| compound | symmetry | system | functional | remark | result | experimental value |
|---|---|---|---|---|---|---|
| PtCuF4 | Immm | - | r2SCAN meta-GGA | - | lattice parameter a 2.910 Å; lattice parameter b 7.014 Å; lattice parameter c 7.752 Å; theoretical density 7.024 g/cm³; nearest-neighbor distance averaged over all atoms 1.942 Å; smallest first-neighbour distance of platinum 1.976 Å | - |
| KNaAl₂O₉As₂ | Pnma | - | r2SCAN meta-GGA | - | square root of the a-axis mean-square displacement of Al at 298 K 0.067 Å; rms displacement of Al along the b axis at 298 K 0.065 Å; root mean square atomic displacement (Al, ∥ c, 298 K) 0.092 Å; square root of the a-axis mean-square displacement of As at 298 K 0.072 Å; rms displacement of As along the b axis at 298 K 0.073 Å; root mean square atomic displacement (As, ∥ c, 298 K) 0.079 Å | - |
| Zn₃MgSr₂Ge₄ | P4̄m2 | - | r2SCAN meta-GGA | - | calculated bandgap energy 0.00 eV | - |
| PdZnO₃ | R3̄ | at a temperature of 300 K | r2SCAN meta-GGA | - | intragrain lattice thermal conductivity along a for a grain size of 100 nm 7.6 W m⁻¹ K⁻¹; intragrain lattice thermal conductivity along b for a grain size of 100 nm 7.6 W m⁻¹ K⁻¹; lattice thermal conductivity along the c axis within a single 100 nm grain 4.6 W m⁻¹ K⁻¹ | - |
| In2SnSe | I-42d | electrons | r2SCAN+SOC | The undoped crystal's own electrons and holes change the coefficient by 10 μV/K or more up to 10¹⁸ per cm³ at 300 K, up to 10¹⁸ at 600 K and up to 10¹⁹ at 900 K, and the second set's often at heavier doping and lower temperature too. Those values hang on the gap, and on giving electrons and holes the same relaxation time. r2SCAN can close a real gap | Seebeck coefficient α for a doping density of 1e+18/cm³ at 900 K -68 μV/K; Seebeck coefficient α for a doping density of 1e+19/cm³ at 900 K -80 μV/K | - |
| AuPtBa₂ | P2₁/m | - | r2SCAN meta-GGA | - | Fermi-level density of states g(E_F) in the presence of SOC 0.58 per eV per atom | - |
| Ti5Mn3 | P4/mmm | - | r2SCAN meta-GGA | - | ħω_p 3.59 eV; RMS Fermi velocity 3.18 ×10⁵ m/s; product of electrical resistivity ρ and carrier mean free path λ 13.2 ×10⁻¹⁶ Ω m²; minimum plasma energy ħω_p 2.34 eV; plasma frequency along the direction where it is highest 4.07 eV; ρ × λ (best axis) 10.1 ×10⁻¹⁶ Ω m² | - |
| PtIrRuMo₃ | Amm2 | neutral V_Ru defect (site 2 of 2), 36-atom supercell, elemental reference states | N12 | doubtful: it includes the strain energy of another functional's geometry | formation energy 3.49 eV | - |
| AuPd₅Mg₆ | Cmmm | - | r2SCAN meta-GGA | - | color coordinate L* 84; CIELAB a* (+ red, − green) 5; b* 11; C*_ab 12 | - |
| FeHf₂Si | Pmmn | - | r2SCAN meta-GGA | - | near-Fermi-level density of states (DOS, window half-width ≈ 0.2 eV) 0.759 states/eV per atom; spin polarization P close to the Fermi level -22.72 %; maximum spin magnetic moment on a single atom 1.891 μ_B; E − E(Cmcm) 22.83 meV atom⁻¹ | - |
| Ag₂Y₂Ge₃ | Cmcm | - | r2SCAN meta-GGA | - | Y 4d PDOS per atom integrated over occupied states 2.1; centre of gravity of the occupied Y 4d states with respect to the Fermi energy -2.75 eV; Ag 4d PDOS per atom integrated over occupied states 9.7; centre of gravity of the occupied Ag 4d states with respect to the Fermi energy -5.81 eV; Ge 4s PDOS per atom integrated over occupied states 1.4; centre of gravity of the occupied Ge 4s states with respect to the Fermi energy -9.40 eV | - |
| Cu₃SbS₃ | Pnma | - | HSE06+D3 | - | ΔH_f -0.28 eV/atom | Cu3SbS3 (P21/c): formation enthalpy -219 kJ/mol (powder, 298 K, EMF with a Cu+ solid electrolyte) |
| HgMnSe₂(112̄0) | R3̄m | 6.7-Å-thick slab | DFT (PBEsol) | - | net spin moment 0.76 μB/atom | - |
| AgNiCaSi₂ | I4̄m2 | - | HSE06 hybrid DFT | - | lowest zone-center optical phonon frequency (negative if imaginary) 109.0 cm⁻¹ | - |
| alpha-ZnP₂(1 0 1) | P4₃2₁2 | terminated by Zn (out of ZnP), with P (out of ZnP) and P beneath, from the bulk band edges | HSE06 hybrid DFT | - | surface ionisation energy 5.58 eV | - |
| amorphous Ge43Te38Se19 | - | - | r2SCAN+rVV10 | a learned potential made the glass | harmonic specific heat at 500 K 0.260 J/(g K); harmonic specific heat at 600 K 0.261 J/(g K) | - |